{"compound": "Ba2TeSe", "space_group": "P4/mmm", "method": "DFT (LDA)", "directionally averaged linear coefficient of thermal expansion (CTE) at 300 K [ppm/°C]": 14.09, "average Grüneisen parameter at 300 K": 1.525, "Cp (300 K) [J/(mol K)]": 100.00, "S(298.15 K) [J/(mol K)]": 190.60}
{"compound": "KNaPtAs2", "space_group": "P21/c", "method": "PET-MAD, harmonic, on a structure that the potential relaxed and DFT didn't", "upper edge divided by lower edge of the lowest-frequency gap in the phonon spectrum computed with a machine-learning force field (1 without a gap)": 1, "zero-point vibrational energy (ZPVE) from a machine-learning interatomic potential [meV/atom]": 26.5, "vibrational entropy at 298 K by a learned potential [J/(mol K)]": 186.5}
{"compound": "aluminum nitride (AlN)", "system": "external pressure of 10 GPa", "lab value": "AlN (P63mc) at ambient pressure: linear thermal expansion coefficient 5.7 10⁻⁶/K (approximate design value), linear thermal expansion coefficient 4.2 10⁻⁶/K (along c, 293 to 1073 K), heat capacity 30.2 J/(mol K) (300 K, tabulated as constant-volume specific heat); AlN (hexagonal, P63mc) at ambient pressure: linear thermal expansion coefficient 5.3 10⁻⁶/K (in the basal plane)", "method": "PET-OMAD-S (machine-learned potential)", "frequency of the lowest Γ-point optical mode (negative values denote imaginary frequencies) [cm-1]": 222.9, "directionally averaged linear coefficient of thermal expansion (CTE) at 300 K [ppm/°C]": 1.774, "linear thermal expansion coefficient perpendicular to the c axis at 300 K [ppm/°C]": 2.971, "αc at 300 K [ppm/°C]": -0.620, "average Grüneisen parameter at 300 K": 0.517, "Cp (300 K) [J/(mol K)]": 29.42}
{"compound": "B2 IrAl", "space_group": "Pm-3m", "method": "DFT-PBE", "directionally averaged linear coefficient of thermal expansion (CTE) at 300 K [ppm/°C]": 8.392, "average Grüneisen parameter at 300 K": 2.135, "Cp (300 K) [J/(mol K)]": 45.94, "S(298.15 K) [J/(mol K)]": 56.42}
{"compound": "BaClI", "space_group": "P4/nmm", "method": "DFT-PBEsol", "S(298.15 K) [J/(mol K)]": 140.70}
{"compound": "Hg4SeS3", "space_group": "P-43m", "method": "DFT-PBEsol", "directionally averaged linear coefficient of thermal expansion (CTE) at 300 K [ppm/°C]": 2.667, "average Grüneisen parameter at 300 K": 0.310, "Cp (300 K) [J/(mol K)]": 189.76, "S(298.15 K) [J/(mol K)]": 363.12}
{"compound": "Zr2O2SeS", "space_group": "P4mm", "system": "temperature: 300", "method": "self-consistent phonons (a learned potential corrected by PBEsol, on DFT's structure as the potential relaxed it when warm)", "vibrational Helmholtz free energy F_vib at T = 300 K from SCPH calculations with a PBEsol-corrected interatomic potential [meV/atom]": 23.5, "vibrational entropy at 300 K (SCPH, PBEsol-corrected ML potential) [J/(mol K)]": 132.0, "onset temperature of dynamic stability by SCPH using a PBEsol-corrected machine-learning potential [K]": 0.0}
{"compound": "clausthalite (lead selenide) (PbSe)", "lab value": "linear thermal expansion coefficient 20 10⁻⁶/K (NaCl type), Grüneisen parameter 2 (powder, 298 K, thermodynamic), heat capacity 50.2 J/(mol K) (cubic, 298 K), standard entropy 102.5 J/(mol K) (298.15 K, evaluated compilation)", "method": "DFT-PBEsol", "directionally averaged linear coefficient of thermal expansion (CTE) at 300 K [ppm/°C]": 19.71, "average Grüneisen parameter at 300 K": 2.213, "Cp (300 K) [J/(mol K)]": 51.08, "S(298.15 K) [J/(mol K)]": 101.58}